Computed values

AuIn2 [P4/mmm], on the lattice of PdIn2 / r2SCAN / resistivity at 300 K 11.6 μΩ cm [expt.: unstrained AuIn2 (Fm-3m): resistivity 6.3 μΩ cm (273 K)]
Ti-Ru-Zn compound Ti5Ru4Zn [P4/mmm, #123] / r2SCAN / resistivity at 300 K 16.0 μΩ cm
Ti4CN2 [I4/mmm, #139] / r2SCAN / resistivity at 300 K 39.5 μΩ cm
Y5Ru2 [C2/c] / r2SCAN / resistivity at 300 K 170.0 μΩ cm
NbAs [P4/nmm] / PBEsol / resistivity at 300 K 23.8 μΩ cm [expt.: NbAs (I41md): resistivity 35 μΩ cm (single crystal, 300 K, electrical transport)]
CaAg2Ge2 [I4/mmm], on the lattice of CaNi2Ge2 / PBEsol / resistivity at 300 K 6.9 μΩ cm
Cu-Zn-Al compound CuZn2Al [Pmm2, #25] / PBEsol / resistivity at 300 K 7.4 μΩ cm
L12 TiRh3 / r2SCAN / resistivity at 300 K 12.0 μΩ cm
Ru-Pt compound Ru2Pt [P63/mmc, #194] / r2SCAN / resistivity at 300 K 13.8 μΩ cm
AlB2 (aluminum boride) [P6/mmm, #191] / r2SCAN / resistivity at 300 K 4.0 μΩ cm
NbPt2Ge3 (niobium platinum germanide) [Pm, #6] / PBEsol / resistivity at 300 K 56.2 μΩ cm
Sr-Pd-Ga compound Sr2PdGa3 [P-6m2, #187] / r2SCAN / resistivity at 300 K 31.1 μΩ cm
VTiCN [P4/nmm, #129] / PBEsol / resistivity at 300 K 33.4 μΩ cm
Ti4GeSi7 [P-1, #2] / PBEsol / resistivity at 300 K 19.0 μΩ cm
Ba-Pd-Cu-Ga compound BaPdCuGa [R3m, #160] / r2SCAN / resistivity at 300 K 31.3 μΩ cm
Ta2V2CN3 [P3m1, #156] / PBEsol / resistivity at 300 K 25.9 μΩ cm
MgZr2Rh3 [P4/mmm] / PBEsol / resistivity at 300 K 29.2 μΩ cm
Heusler-type Mn3Si / PBEsol / resistivity at 300 K 40.0 μΩ cm [expt.: resistivity 160 μΩ cm (293 K)]
Pd4Si (palladium silicide) [Cmmm, #65] / PBEsol / resistivity at 300 K 7.5 μΩ cm [expt.: Pd4Si (amorphous): resistivity 102 μΩ cm (metallic glass)]
Hf-Ti-Nb-Sn compound HfTiNbSn [P4mm, #99] / PBEsol / resistivity at 300 K 30.7 μΩ cm
CaPtSi3 (calcium platinum silicide) [I4mm, #107] / PBEsol + spin-orbit coupling / resistivity at 300 K 24.0 μΩ cm